DFT results

| compound | symmetry | case | method | remark | result | expt. |
|---|---|---|---|---|---|---|
| Sn₂In₃PdCa₃ | P6̄2m | - | r²SCAN | - | ΔHf -0.68 eV per atom | - |
| Pr₂O₂S(0001)/LaOS(110) stack | - | - | r²SCAN+rVV10 with HSE06 band edges | 4f levels left out | barrier height for holes going from Pr₂O₂S to LaOS -0.87 eV; barrier height for electrons going from LaOS to Pr₂O₂S 0.50 eV | - |
| NbRuIrZn | F-43m | - | r²SCAN | - | elastic modulus c11 373 GPa; elastic modulus c12 194 GPa; elastic modulus c44 134 GPa | - |
| Zn₄AgPd₅ | P4/mmm | - | r²SCAN | - | volume per atom 14.3 Å^3/atom | - |
| VAgCs₂S₄ | Fddd | - | vdW-DF-cx | - | lattice parameter a 5.759 Å; b-axis lattice constant 13.864 Å; c 23.913 Å | a = 5.846, b = 13.943, c = 24.241 Å (on the paper's own axes) |
| C₁₄H₂₆AuF₆N₁₀Ni₂O₄P | P1̄ | - | r²SCAN+rVV10 | - | number of 1s electrons per hydrogen atom in filled states 0.6; occupied H 1s band center relative to the valence band maximum -6.37 eV; number of 2p electrons per fluorine atom in filled states 5.4; occupied F 2p band center relative to the valence band maximum -6.16 eV | - |
| Al₃Pm₈N₆ | P2₁/m | - | r²SCAN | - | bulk modulus K 112 GPa | - |
| Fe₄NbV | F4̄3m | - | r²SCAN | - | ν (Hill average) 0.250; polycrystalline longitudinal elastic wave velocity vl 6.240 km s⁻¹; aggregate shear-wave velocity VS 3.605 km s⁻¹; Debye temperature from elastic wave velocities 505.4 K | - |
| ThGeO₄ (thorium germanate) | I4₁/a | - | r²SCAN | - | bulk modulus K 189 GPa | bulk modulus 186 GPa (powder, synchrotron XRD in diamond-anvil cell) |
| InAl3N3As | Pm | - | GGA-PBEsol | - | ΔHf -0.68 eV per atom | - |
| Gd2IrO6 | P212121 | at 300 K | r²SCAN | - | κL ∥ a (within one 100 nm grain) 2.4 W/m-K; b-axis κph within one 100 nm crystallite 2.4 W/m-K; lattice contribution to the thermal conductivity along c within one grain of size 100 nm 2.1 W/m-K | - |
| zinc blende gallium antimonide | F4̄3m | - | r²SCAN+rVV10 | - | r2SCAN Boltzmann-transport lattice thermal conductivity κl along the best-conducting direction at 300 K 37.55 W/m-K | - |
| Zr₃HfP₄ | P3m1 | neutral V_Zr (site 3 of 3), 32-atom supercell, referenced to the pure elements | r²SCAN+SOC | doubtful: it includes the strain energy of another functional's geometry | formation enthalpy 4.03 eV | - |
| Mg2FeRh4Sn | P4/mmm | - | r²SCAN | - | shear modulus μ 92.3 GPa; Young's modulus 234 GPa; Poisson ratio 0.27; volumetric mass density 8.97 g/cm³; inverse volume compressibility 170 GPa; universal anisotropy 0.10 | - |
| AlIn₃P₃As | P3m1 | under biaxial strain of -1.5% in the (0001) plane | GGA-PBEsol | - | harmonic average of the effective mass of holes over crystal directions 0.158 m₀; strain energy 5.094 meV per atom; average in-plane normal stress (+ tensile, − compressive) -2.221 GPa | - |
| KNa2AsBr6 | R3 | - | r²SCAN+rVV10 | - | number of 3p electrons per potassium atom in filled states 6.0; occupied K 3p band center relative to the valence band maximum -12.07 eV; number of 4s electrons per arsenic atom in filled states 2.0; occupied As 4s band center relative to the valence band maximum -9.14 eV; number of 4p electrons per arsenic atom in filled states 2.4; number of 4p electrons per bromine atom in filled states 5.5 | - |
| GaSi₃C₃N | Pm | - | r²SCAN | signs depend on the cell's orientation | piezoelectric charge constant (d11) 0.9 pC/N; piezoelectric charge constant (d12) -0.3 pC/N; piezoelectric charge constant (d13) -0.4 pC/N; piezoelectric charge constant (d15) -0.3 pC/N; piezoelectric charge constant (d24) 0.3 pC/N; piezoelectric charge constant (d26) -0.4 pC/N | - |
| Sc₈CAs₃Te₄ | R3̄m | - | r²SCAN | - | bare plasma frequency ωpl 3.01 eV; √⟨v_F²⟩ 4.14 ×10⁵ m/s; ρ·λ 23.3 ×10⁻¹⁶ Ω m²; minimum plasma energy ħω_p 2.18 eV; maximum plasma energy ħω_p 3.35 eV; ρλ product along the best axis 19.0 ×10⁻¹⁶ Ω m² | - |
| Al₃Mn | Pmmn | - | r²SCAN | - | ΔHf -0.20 eV per atom | Al3Mn (phase not stated): formation enthalpy -15.3 kcal/mol (298 K) |
| In₂Pt₃NiLa₂ | P3m1 | - | r²SCAN | - | unscreened Drude plasma frequency ħω_p 4.43 eV; minimum unscreened plasma energy over polarizations 3.22 eV; lowest volume plasmon energy Ep 12.16 eV; plasmonic figure of merit −ε′/ε″ at 633 nm 0.16; fraction of incident sunlight absorbed by an opaque specimen 41 %; daylight transmittance of a 10 nm film 34 % | - |
| P-6m2 WC(10-10) on Pm-3m NdCd(100) | - | - | r²SCAN+rVV10 | - | work per unit area to separate the interface into two free surfaces 3.61 J/m^2; shortest interatomic distance across the interface 2.33 Å; CPD 2.63 eV | - |
| NH₄BAsO₄F | Cc | - | r²SCAN+rVV10 | - | average frequency weighted by the N partial VDOS 640 1/cm; average frequency weighted by the H partial VDOS 1753 1/cm; average frequency weighted by the B partial VDOS 851 1/cm; average frequency weighted by the As partial VDOS 330 1/cm; average frequency weighted by the O partial VDOS 517 1/cm; average frequency weighted by the F partial VDOS 354 1/cm | - |
| BaMn2As2 | I4/mmm | (103) surface, ending in Mn over As | r²SCAN | - | γ_surf 0.64 J/m^2 | - |
| delafossite copper gallium oxide | - | - | the study of doping limits (r²SCAN, against HSE06's band edges) | - | n-type doping limit below the CBM 0.64 eV; lowest Fermi level attainable by p-type doping, referenced to the VBM -0.70 eV; doping limit (lesser of n-type and p-type) -0.70 eV | - |
| Co₂FeHf₃N | P4mm | - | r²SCAN | - | shear modulus μ 92 GPa; Young's modulus 234 GPa | - |
| zinc-blende SiGe | F-43m | +0.75% uniaxial strain along [110] | SevenNet-l3i5 (machine-learned potential) | - | lowest optical phonon frequency at Γ (imaginary shown as negative) 334.2 1/cm | - |
| Au₇Y₃Ge₄ | C2/m | - | r²SCAN | - | minimum gold–germanium bond distance d_min 2.51 Å; minimum yttrium–gold bond distance d_min 3.08 Å; minimum yttrium–germanium bond distance d_min 3.08 Å | - |
| SnMnRb₂Cl₆ | Fm3̄m | - | HSE06 | - | maximum absolute local magnetic moment on Mn (atomic-sphere integration) 4.45 Bohr magnetons | - |
| TaY₅N₆ | C2/m | - | r²SCAN | - | σ_abs/V for a small spherical nanoparticle in water at λ = 400–700 nm 11 μm²/μm³; σ_abs/V for a small spherical nanoparticle in water at λ = 700–1350 nm 32 μm²/μm³ | - |
| CuCo₂Ge₃ | P6₃cm | - | r²SCAN | the magnetic order is undecided | highest magnetic moment on any atom 0.41 Bohr magnetons; magnetisation μ0M 0.00 T; spin polarization ratio at the Fermi energy (absolute value) 0.00 %; energy of the lowest non-ferromagnetic order relative to the ferromagnetic state -2 meV per magnetic atom | - |
| AlB2-type magnesium diboride | - | 300 K | r²SCAN | - | frequency at which the normalised accumulated lattice thermal conductivity reaches 50% 207 1/cm; frequency at which the normalised accumulated lattice thermal conductivity reaches 90% 581 1/cm | - |
| Zn₅Zr₄Mg | P4/mmm | - | r²SCAN | - | real part ε1 of the complex permittivity for 633 nm light 1.5; ε2 at 633 nm 25 | - |